Computed values

With DFT-r2SCAN, we obtain for ordered Ge0.5Si0.5O2 [P21] an average volume per atom of 14.5 Å^3/atom.
Calculations on CsRb2PaO4 [C2/m] with DFT-r2SCAN yield an average volume per atom of 21.3 Å^3/atom.
With r²SCAN+D4, we obtain for LaCuOS [P4/nmm] an average volume per atom of 16.7 Å^3/atom. In experiments on LaCuOS (P4/nmm), the volume is 17.00 Å³/atom (diffraction).
Calculations on BaPd2Te4 [P21/m] with r²SCAN+rVV10 yield an average volume per atom of 30.9 Å^3/atom.
Calculations on YLu3Cu4C4 [Cmmm] with SevenNet-l3i5 (machine-learned potential) yield an average volume per atom of 15.5 Å^3/atom.
With r²SCAN+rVV10, we obtain for C6H8O2 [C2/m] an average volume per atom of 7.7 Å^3/atom. Experiment gives C6H8O2 (C2/m) a volume of 7.91 Å³/atom (100 K, diffraction).
Calculations on Al6Ge5 [R-3c] with DFT-r2SCAN yield an average volume per atom of 20.1 Å^3/atom.
With SevenNet-l3i5 (machine-learned potential), we obtain for L12 TiPd3 [Pm-3m] (-2% biaxial strain in the (001) plane) an average volume per atom of 14.9 Å^3/atom. When unstrained TiPd3 (Pm-3m) is measured, the volume is 13.94 Å³/atom (diffraction).
With r²SCAN+D3(BJ), we obtain for ordered AlTe0.5Se0.5 [R3m] an average volume per atom of 28.0 Å^3/atom.
Calculations on AuCu2Al [F-43m] with DFT-r2SCAN yield an average volume per atom of 13.7 Å^3/atom.
Calculations on La2SnO2Se3 [Pnma] with DFT-r2SCAN yield an average volume per atom of 22.5 Å^3/atom.
Calculations on β-InSe [P63/mmc] (uniaxially strained by +0.5% along [11-20]) with r²SCAN+D3(BJ) yield an average volume per atom of 29.7 Å^3/atom.
Calculations on CaCo2Mn4O12 [C2] with r²SCAN+U+rVV10 yield an average volume per atom of 10.9 Å^3/atom.
With DFT-r2SCAN, we obtain for Li2SmGdF8 [I-4] an average volume per atom of 12.5 Å^3/atom.
Calculations on BaSrCuAg [F-43m] with DFT-r2SCAN yield an average volume per atom of 30.3 Å^3/atom.
With vdW-DF-cx, we obtain for MgNi2Al [P63/mmc] an average volume per atom of 13.8 Å^3/atom.
With DFT-r2SCAN, we obtain for Ag3SbO4 [P41] an average volume per atom of 13.9 Å^3/atom.
Calculations on CoV2Se4 [C2/m] with DFT-r2SCAN yield an average volume per atom of 18.9 Å^3/atom.
With DFT-r2SCAN, we obtain for Ge6Se5Te [C2/m] ((010) biaxial strain, ε = -1%) an average volume per atom of 23.1 Å^3/atom.
Calculations on Ca6N3ClF2 [P-3m1] with DFT-r2SCAN yield an average volume per atom of 16.5 Å^3/atom.
Calculations on PbCdF4 [P4/mmm] (at 10 GPa) with PET-OMat-S+D3(BJ) (machine-learned potential) yield an average volume per atom of 14.0 Å^3/atom.
With SCAN, we obtain for ZrInSe [P4/nmm] an average volume per atom of 21.5 Å^3/atom.
With DFT-r2SCAN, we obtain for ordered Ba3In0.5Ga0.5 [I4/mmm] an average volume per atom of 51.5 Å^3/atom.
With DFT-r2SCAN, we obtain for LaNi2Zn5 [Immm] an average volume per atom of 16.2 Å^3/atom.